Computed values

La2Sc2CSb2 (I4/mmm) by DFT-r2SCAN -> plasma frequency 2.56 eV, rms Fermi velocity 3.12 ×10⁵ m/s, resistivity times mean free path 26.6 ×10⁻¹⁶ Ω m², lowest plasma frequency 2.22 eV, highest plasma frequency 2.71 eV, resistivity times mean free path along best axis 25.2 ×10⁻¹⁶ Ω m²
Al₂Li₂SSe₃ (No. 5) by PET-OMAD-S (machine-learned potential) -> lowest optical phonon at the zone centre (negative if imaginary) 76.20 cm⁻¹
Al₂ZnAu₈ (No. 2) by DFT-r2SCAN -> states at the Fermi level per eV per atom of its element (Au 5d) 0.060, states at the Fermi level per eV per atom of its element (Zn 3d) 0.004, states at the Fermi level per eV per atom of its element (Al 3p) 0.30
ZrSSe/HfS₂ vdW heterojunction by HSE06 with r2SCAN's spin-orbit shift -> calculated lower sheet's gap 2.01 eV, calculated upper sheet's gap 1.38 eV
Pt₄Th₃ (No. 148), neutral Pt monovacancy (site 3 of 3), 28-atom host supercell, Th-rich regime by r2SCAN+D3(BJ) -> formation energy 0.40 eV
silver tantalate (No. 148), (0001) surface by DFT-r2SCAN -> surface energy 0.41 J/m2
CuPdSc (No. 107) by DFT-r2SCAN -> nearest neighbours (Pd–Cu) 2.74 Å, nearest neighbours (Sc–Pd) 2.76 Å
Ni₁₅ZnSi₈O₃₂ (No. 12), (110) surface by r2SCAN+U -> surface energy 1.80 J/m2
VTi₂B₆ (No. 191) by DFT-r2SCAN -> quadrupole coupling size (V) 3.46 MHz, highest NQR line (V) 0.741 MHz, field gradient Vzz (B) 0.30 ×10²¹ V/m², field gradient's asymmetry (B) 0.95, quadrupole coupling size (B) 0.290 MHz, highest NQR line (B) 0.166 MHz
Nb₂Ta₃ (No. 139) by DFT-r2SCAN -> mean Bader basin volume (Ta) 18.6 Å³, mean Bader basin volume (Nb) 17.2 Å³
RbY(SeO4)2 (P-3m1) by DFT-HSE06 -> calculated least direct gap 6.15 eV, calculated band gap with spin-orbit coupling 6.08 eV
HgCu₂Cs₃F₉ (No. 5) by r2SCAN+U -> electrons per atom (filled shells, F 2p) 5.7, band centre from the valence band top (filled shells, F 2p) -2.27 eV
Nb₃CuO₈ (No. 15) by DFT-PBEsol -> transverse speed of sound in a polycrystal 2.940 km/s, elastic Debye temperature 436.8 K
Zn₃PdBa₂ (No. 69) by DFT-r2SCAN -> unscreened plasma energy of free electrons 3.91 eV, least unscreened plasma energy over polarisations 3.45 eV, lowest plasmon 7.12 eV, plasmonic quality −ε1/ε2 at 633 nm 1.0, sunlight absorbed by an opaque piece 35 %, daylight through a 10 nm film 44 %
α-YSF (P4/nmm), holes by HSE06 + SOC -> highest power factor over relaxation time (300 K) 10 ×10¹⁰ W/(m K² s), highest power factor over relaxation time (600 K) 26 ×10¹⁰ W/(m K² s), highest power factor over relaxation time (900 K) 49 ×10¹⁰ W/(m K² s)
Al₂Au₂Sr (No. 139) by DFT-r2SCAN -> interband ε2 (0.5 eV) 51, interband ε2 (0.75 eV) 28, interband ε2 (1 eV) 16, interband ε2 (1.25 eV) 16, interband ε2 (1.5 eV) 23, interband ε2 (2 eV) 17
Tl₃BSe₃ (No. 11), negative charge carriers (e⁻) by r2SCAN + SOC (remark: The undoped crystal's own electrons and holes change the coefficient by 10 μV/K or more up to 10¹⁸ per cm³ at 900 K, and the second set's often at heavier doping and lower temperature too. Those values hang on the gap, and on giving electrons and holes the same relaxation time. r2SCAN usually makes a gap too narrow. HSE06 gives these bands a gap of 1.10 eV) -> highest power factor over relaxation time (300 K) 10 ×10¹⁰ W/(m K² s), highest power factor over relaxation time (600 K) 24 ×10¹⁰ W/(m K² s), highest power factor over relaxation time (900 K) 38 ×10¹⁰ W/(m K² s)
Co₄SrGe₆ (No. 121) by DFT-r2SCAN -> bulk modulus 129 GPa
Y₂TbLi₃S₆ (No. 12) by DFT-r2SCAN (remark: 4f levels left out) -> energy above hull 0.0 meV/atom, density 3.71 g/cm³
CrAlCa₂O₅ (No. 46) by r2SCAN + SOC -> orbital moments (spins along c, Cr) -0.027 μB, orbital moments (spins along a, Cr) -0.022 μB
β-HfMo2O8 (C2/c), gap: HSE06, wavelength: 589, thickness: 500 by r2SCAN with independent particles and HSE06's gap -> spread of the onset of absorption between polarisations 0.12 eV, absorption coefficient at 589 nm 0.00 per μm, limiting solar efficiency of a film 500 nm thick 0.0 %, electronic permittivity by independent particles 4.68, Abbe number 25.9
Hg₂Cd₃Te₅ (No. 44) by PET-OMat-S+D3(BJ) (machine-learned potential) -> formation energy -0.24 eV/atom
Y2ZrRh3 (P-3m1), (10-10) surface, 12.2 Å film by DFT-r2SCAN -> surface energy 1.39 J/m2
Ga₃InSb₄ (No. 215), negative charge carriers (e⁻) by r2SCAN + SOC (remark: The undoped crystal's own electrons and holes change the coefficient by 10 μV/K or more up to 10¹⁸ per cm³ at 600 K and up to 10¹⁹ at 900 K, and the second set's often at heavier doping and lower temperature too. Those values hang on the gap, and on giving electrons and holes the same relaxation time. r2SCAN can close a real gap) -> Seebeck coefficient at 300 K (doping 1e+18 per cm³) -67 μV/K, Seebeck coefficient at 300 K (doping 1e+19 per cm³) -81 μV/K, Seebeck coefficient at 300 K (doping 1e+20 per cm³) -71 μV/K
Ir₁₂Fe₃Cr (No. 123) by r2SCAN + SOC -> magnetic anisotropy constant -14.4 MJ/m³, magnetic anisotropy energy -5.0 meV per magnetic atom, spin magnetisation 0.13 T
Sr₃Rb₃IO₈ (No. 166) by DFT-r2SCAN -> electron density of states mass 0.52 m_e, effective density of conduction states at 300 K 9.5e+18 per cm³, distance to the next conduction band 3.04 eV, hole mass 2.1 m_e, hole density of states mass 3.5 m_e, effective density of valence states at 300 K 1.6e+20 per cm³
VSc₂C₂ (No. 15) by DFT-r2SCAN -> mean Bader basin volume (Sc) 11.8 Å³, mean Bader basin volume (V) 13.4 Å³, mean Bader basin volume (C) 15.4 Å³
ZnSb₂ (No. 96), (100) surface, t_film = 8.9 Å by DFT (LDA) -> surface electron affinity 4.18 eV
Rb2AgNbS4 (Fddd), Rb vacancy, in the growth that favours it most by r2SCAN+rVV10 with HSE06 band edges (remark: further charges may be stable) -> formation energy with Fermi level in mid gap 0.43 eV
Ag₂ZnC₂O₆ (No. 148) by DFT-r2SCAN -> mean Bader charge (Ag) 0.71 e, mean Bader charge (Zn) 1.48 e, mean Bader charge (C) 2.36 e, mean Bader charge (O) -1.27 e
monazite-type CaSeO4 (P21/c) by DFT-r2SCAN -> nearest neighbours (Se–O) 1.64 Å, nearest neighbours (Ca–O) 2.40 Å
dysprosium (No. 166) by DFT-r2SCAN -> volume 31.9 Å³/atom [lab value: Dy (P63/mmc): volume = 31.53 Å³/atom (49 K, diffraction)]